Computed values

crystal & space group & case & method & result & experimental value \\
\hline
orthorhombic YScS3 & Pnma & - & DFT-r2SCAN & mean atomic volume 21 Å^3/atom & - \\
Y2Si2O7 & P21/m & - & DFT-r2SCAN & static relative permittivity 9 & - \\
hexagonal Ba2ZrReO6 & P-6m2 & - & DFT-r2SCAN & mean atomic volume 15 Å^3/atom & - \\
tetragonal Sr2TiZrO6 & P4/mmm & - & DFT-PBEsol & calculated E_g (direct) 2.092 eV & - \\
TiCuGaSi & Pmmm & - & r2SCAN+rVV10 & mean atomic volume 14 Å^3/atom & - \\
MgHg2Se3 & P3m1 & - & DFT-HSE06 & calculated E_g^dir 0.56 eV & - \\
MnPt2Cu & P4/mmm & - & DFT-r2SCAN & theoretical density 14.97 g cm⁻³; energy above the lowest-energy combination of other phases -10 meV per atom; cohesive energy of the solid 5.11 eV per atom; DOS(E_F) 0.36 per eV per atom & - \\
PtGeO4 & P2/m & temperature: 300 & Boltzmann equation in PET-MAD, on a structure that the potential relaxed and DFT didn't & wave-like tunneling fraction of κ_L at 300 K from the Boltzmann transport equation with a machine learning potential 1 %; τ_4ph⁻¹/τ_tot⁻¹ for heat-carrying phonons at T = 300 K (machine-learned potential, Boltzmann equation) 9 %; thermal-conductivity-weighted median phonon mean free path at 300 K from the BTE with a machine-learning interatomic potential 51.4 nm & - \\
rhombohedral BiSb (bismuth antimonide) & R3m & - & r2SCAN+rVV10 & area-normalized exfoliation energy 27.3 meV/Å^2; E_exf (no vdW term) 13.4 meV/Å^2 & - \\
calcite-type cadmium carbonate & - & - & DFT-PBE & mean atomic volume 12 Å^3/atom & volume = 11.39 Å³/atom (diffraction) \\
trigonal Ge2SbInS5 & P3m1 & 2D form, layer number N = 1 & rVV10 & energy of cleavage 0.4 J m⁻² & - \\
BaGe7P12 & R-3 & - & DFT-r2SCAN & direction-averaged phonon thermal conductivity of the isotopically pure crystal at 300 K from the Boltzmann transport equation with r2SCAN 3.83 W/(m K); r2SCAN BTE 4ph share of heat-carrying phonon scattering at T = 300 K 8 % & - \\